PbHg2MgTeS3 [P1] by PET-MAD-S 1.6 (machine-learned potential) → modulus of rigidity (Hill average) 10.25 GPa, modulus of elasticity (Hill average) 27.80 GPa, highest Γ-point phonon frequency of the simulation cell 354.0 cm-1, ν$_H$ 0.356, v$_L$ (polycrystal) 2.701 km s⁻¹, polycrystalline transverse sound velocity 1.277 km s⁻¹
Ba20Al5Ru7O44 [Pm] by DFT-r2SCAN → net magnetic moment μ 0.03 μB per atom
tetragonal IrMg$_2$Ge$_2$ [P4/mbm, tetragonal] by DFT-r2SCAN → absolute value of the nuclear quadrupole coupling constant of germanium 42.4 MHz, frequency of the uppermost Ge NQR line 6.77 MHz
TaCrPt6 [P4/mmm] by DFT-r2SCAN (remark: metallic, and in good metals electrons carry most of the heat) → bulk modulus divided by modulus of rigidity 2.39, v$_l$ 4.54 km s⁻¹, transverse sound velocity 2.35 km s⁻¹, Debye velocity 2.63 km s⁻¹, Debye characteristic temperature 316 K, κ$_L$,min 0.83 W m⁻¹ K⁻¹
tetragonal Al$_3$Ni$_4$Mg [P4/mmm, tetragonal] by DFT-r2SCAN → λ at the reflectance dip 580 nm, reflectivity at the dip 39 %
cubic rubidium hexachlorotellurate [Fm-3m, cubic], lattice fixed to that of Rb$_2$TeBr$_6$ by DFT-PBEsol → theoretical bandgap 2.73 eV [experiment: unstrained Rb2TeCl6 (Fm-3m): optical gap 2.38 eV (300 K, diffuse reflectance)]
trigonal TcNaCsCl$_6$ [P-31c, trigonal] by r2SCAN+rVV10 → average Bader volume per Cs atom 38.8 Å^3, average Bader volume per Na atom 9.0 Å^3, average Bader volume per Tc atom 12.4 Å^3, average Bader volume per Cl atom 33.0 Å^3
hexagonal InHf$_4$MgN$_2$ [P-6m2, hexagonal] by DFT-r2SCAN → PDOS(E$_F$) of hafnium 5d orbitals per eV per atom of Hf 0.67, PDOS(E$_F$) of indium 5s orbitals per eV per atom of In 0.023, PDOS(E$_F$) of indium 5p orbitals per eV per atom of In 0.16, PDOS(E$_F$) of nitrogen 2p orbitals per eV per atom of N 0.064